{"compound": "Pt3PdHf4", "space_group": "Pm, no. 6", "method": "r²SCAN", "formation energy relative to the convex hull [meV atom⁻¹]": 0.0, "crystal binding energy relative to isolated atoms [eV/atom]": 6.92, "density of states at the Fermi level [per eV per atom]": 0.45, "bare electronic specific heat coefficient γ [mJ/(mol K²)]": 8.48, "density [g/cm³]": 15.68, "ΔHf (incl. SOC) [eV/atom]": -1.093}
{"compound": "zircon-type ZrSiO4", "method": "PET-OMAD-S (machine-learned potential)", "mean linear thermal expansivity at 300 K [×10⁻⁶ K⁻¹]": 2.812, "heat-capacity-weighted average of the mode Grüneisen parameters at 300 K": 0.684, "constant-pressure heat capacity (Cp) at 300 K [J/(mol K)]": 101.46, "entropy at 298.15 K [J/(mol K)]": 87.00, "experimental value": "linear thermal expansion coefficient = 4.5 10⁻⁶/K (zircon, 298 to 623 K), Grüneisen parameter = 1.071 (zircon, 298 K), heat capacity = 101 J/(mol K) (zircon, 294 to 324 K), standard entropy = 84 J/(mol K) (zircon, 298 K)"}
{"compound": "Mg4Ca3", "space_group": "P63/m, no. 176", "method": "r²SCAN", "formation energy relative to the convex hull [meV atom⁻¹]": 97, "crystal binding energy relative to isolated atoms [eV/atom]": 1.89, "density of states at the Fermi level [per eV per atom]": 0.76, "bare electronic specific heat coefficient γ [mJ/(mol K²)]": 12.60, "density [g/cm³]": 1.69}
{"compound": "CuAg3F8", "space_group": "R-3m, no. 166", "method": "r²SCAN", "S_vib(50 K) [J/(mol K)]": 32, "S_vib(100 K) [J/(mol K)]": 103, "S_vib(200 K) [J/(mol K)]": 236, "S_vib(298 K) [J/(mol K)]": 336, "S_vib(600 K) [J/(mol K)]": 532, "S_vib(1000 K) [J/(mol K)]": 682}
{"compound": "Fe6Mn6GeSi3", "space_group": "R-3m, no. 166", "method": "r²SCAN", "formation energy relative to the convex hull [meV atom⁻¹]": 87, "crystal binding energy relative to isolated atoms [eV/atom]": 4.23, "density of states at the Fermi level [per eV per atom]": 0.44, "bare electronic specific heat coefficient γ [mJ/(mol K²)]": 16.5, "density [g/cm³]": 7.53}
{"compound": "Ru3NdB2", "space_group": "P6/mmm, no. 191", "system": "temperature: 300", "method": "PET-OMat, anharmonic (SCPH), at 300 K, on a structure that the potential relaxed and DFT didn't", "equilibrium volume at 300 K (SCPH, MLIP) [A^3/atom]": 13.71, "lattice vibrational entropy at T = 300 K (SCPH, ML force field) [J/(mol K)]": 169.2, "experimental value": "volume = 13.32 Å³/atom (diffraction)"}
{"compound": "FeLaB", "space_group": "P4/nmm, no. 129", "method": "r2SCAN+rVV10", "formation energy relative to the convex hull [meV atom⁻¹]": 42, "crystal binding energy relative to isolated atoms [eV/atom]": 5.38, "density of states at the Fermi level [per eV per atom]": 0.33, "bare electronic specific heat coefficient γ [mJ/(mol K²)]": 2.31, "density [g/cm³]": 6.23}
{"compound": "CoSr2Ge2O7", "space_group": "P-421m, no. 113", "method": "r2SCAN+U", "S_vib(50 K) [J/(mol K)]": 26, "S_vib(100 K) [J/(mol K)]": 85, "S_vib(200 K) [J/(mol K)]": 193, "S_vib(298 K) [J/(mol K)]": 277, "S_vib(600 K) [J/(mol K)]": 457, "S_vib(1000 K) [J/(mol K)]": 602}